First-principles data

We ran r²SCAN on Zn2AgSr (Pmn21) and found that its volume is 23 A^3/atom.
When SnZnTl2Te4 (I-42m) is calculated with r²SCAN+rVV10, the volume is 32 A^3/atom.
We ran DFT-LDA on LaB6 (lanthanum hexaboride) (Pm-3m) and found that its volume is 10 A^3/atom. As measured, LaB6 (Pm-3m) has a volume of 10.26 Å³/atom (diffraction).
We ran r²SCAN+rVV10 on C7H15B10N (P-1) and found that its volume is 9 A^3/atom.
When Sn8Ba3Li4 (C2/m) is calculated with r²SCAN, the volume is 29 A^3/atom.
When C17H7BrMnNO4 (P-1) is calculated with r²SCAN+rVV10, the volume is 12 A^3/atom.
We ran GGA-PBEsol on Cs3La3Te2S4 (P1) and found that its volume is 35 A^3/atom.
When VLaS4 (I41/a) is calculated with r²SCAN, the volume is 24 A^3/atom.